r²SCAN+U run on Ba2NiO4 (No. 139) finished: permittivity at 633 nm (ε1) = 2.7, permittivity at 633 nm (ε2) = 4.1
SevenNet-l3i5 (machine-learned potential) run on Ta2C (No. 62) finished: volume = 14.1 Å³/atom; vs experiment: Ta2C (P-3m1): volume 13.77 Å³/atom (293 K, diffraction)
PET-MAD-S 1.6 (machine-learned potential) run on Rb2KCl3 (No. 164) finished: lowest optical phonon at the zone centre (negative if imaginary) = 58.61 cm⁻¹
band alignment in G0W0 (on r²SCAN's bands) run on Li2Tl2GeTe4 (Fmm2), (100) surface finished: surface ionisation energy by G0W0 = 5.45 eV, surface electron affinity by G0W0 at the most stable face = 4.14 eV
r²SCAN + SOC run on BaV(BF4)F6 (No. 62) finished: valence spin splitting = 0.00 meV, valence spin splitting coefficient α = 0.00 eV Å, conduction spin splitting = 0.00 meV, conduction spin splitting coefficient α = 0.00 eV Å
r²SCAN run on La3YV4O16 (C222) (remark: signs depend on the cell's orientation) finished: piezoelectric strain coefficient (d14) = -0.7 pC/N, piezoelectric strain coefficient (d25) = 1.1 pC/N, piezoelectric strain coefficient (d36) = 1.0 pC/N
r²SCAN run on Cs3AlGe2O7 (0 1 0) (No. 15), top layer 2 Cs, then O, from the bulk band edges finished: surface electron affinity = 0.18 eV
r²SCAN+rVV10 with HSE06 band edges run on Cd4Se3S (No. 31), F_{Se} center, 4b position, fractional coordinates 0.25, 0.33, 0.12, optimal growth conditions for forming the defect (remark: further charges may be stable) finished: formation energy with Fermi level at valence band top (charge +1) = -0.21 eV, formation energy with Fermi level at valence band top (charge -1) = 3.17 eV
r²SCAN+rVV10 run on RbPbBiBr6 (No. 163) finished: field gradient Vzz (Rb) = 0.35 ×10²¹ V/m², field gradient's asymmetry (Rb) = 0.00, quadrupole coupling size (Rb) = 1.13 MHz, highest NQR line (Rb) = 0.564 MHz, field gradient Vzz (Pb) = 2.10 ×10²¹ V/m², field gradient's asymmetry (Pb) = 0.00
r²SCAN+U+rVV10 shifted to the HSE06 gap run on HgTiI3 (P-6c2) finished: refractive index at 589 nm (across c) = 2.55, refractive index at 589 nm (along c) = 2.71
HSE06 run on CsRb2MnO4 (No. 121) finished: largest spin moment on one atom = 1.660 μB
r²SCAN run on RbFe12Co14Ga4 (No. 123) finished: energy of formation = -0.17 eV/atom